Computed values

compound; symmetry; case; method; remark; calculated band gap [eV]; lab value
RhSbS; P213; -; hybrid DFT (HSE06); -; 1.52; -
alpha-hafnium oxide phosphate; -; -; GW (G₀W₀@r2SCAN); -; 8.07; -
Al2PdPtY4; Pmm2; 1:1 superlattice; DFT (PBEsol); -; 0.00; -
Ba2Bi2Ca2S; I4/mmm; -; hybrid DFT (HSE06); -; 0.99; -
Ga2In5P7; R3m; -; hybrid DFT (HSE06); -; 1.42; -
CI2Zr2; P-3m1; -; hybrid DFT (HSE06); -; 0.00; -
AsBr5ClCs2Na; I4mm; -; DFT (PBEsol); -; 2.48; -
C16H11Cl2NOS; P-1; -; hybrid DFT (HSE06); -; 3.68; -
C5H9NO3S; P2_12_12_1; -; r2SCAN+rVV10; -; 4.66; -
Al4BaS4Se4Sr; C222; at 2 GPa; MVS; -; 4.18; -
CuNaO4Sc2; R-3m; 1:1 superlattice; DFT (r2SCAN); -; 0.80; -
Ca6AsP2Cl3; C2/m; -; r2SCAN+rVV10; -; 1.67; -
Sr4Mg4Ga3Sn; Pm; -; DFT (r2SCAN); -; 0.00; -
GaS0.625Se0.375; P6_3/mmc; random solid solution; hybrid DFT (HSE06); -; 2.19; -
FeCo3Ga2; P4/mmm; -; hybrid DFT (HSE06); -; 0.00; -
P2ScY2Zr; Immm; ε_biax = -0.8% in the (001) plane; hybrid DFT (HSE06); -; 0.00; -
Ca2O4Pd; Cmmm; -; M06-SX; -; 3.43; -
Ba6Ga2O; P21/c; -; hybrid DFT (HSE06); -; 0.00; -
Mg2O8PaPu; Cmmm; -; hybrid DFT (HSE06); -; 2.19; -
AcAsCoO6; C2; -; hybrid DFT (HSE06); -; 3.04; -
K3LiO6Pb2; C2/m; -; hybrid DFT (HSE06); -; 2.83; -
A15 Nb3Pt; Pm-3n; -; SG4; -; 0.00; band gap 0 eV (A15, a metal, no gap)
aluminum fluoride; P2_1/m; -; hybrid DFT (HSE06); -; 10.20; AlF3 (R-3c): band gap 11.0 eV (approximate value)
CsNiPdF5; Imma; -; hybrid DFT (HSE06); -; 2.95; -
CsLu7Se11; Cmce; -; r2SCAN+D3; -; 1.80; -
AsLaSe; C2/m; -; hybrid DFT (HSE06); -; 0.86; -
CaFPt; R-3m; -; hybrid DFT (HSE06); -; 0.21; -
ordered Sn0.25Si0.75; Pmmn; ε_biax = -2.25% in the (010) plane; hybrid DFT (HSE06); -; 0.53; -
Sm3NiGaS7; P63; -; hybrid DFT (HSE06); 4f levels left out; 2.87; -
W; Im-3m; -1.5% uniaxial strain along [110], other dimensions held; HSEsol; -; 0.00; unstrained W (Im-3m): band gap 0 eV (a metal, no gap)
Si10TaV2W2; I4/mmm; -; optPBE-vdW; -; 0.00; -
Co2IrRhZr4; Amm2; -; vdW-DF-cx; -; 0.00; -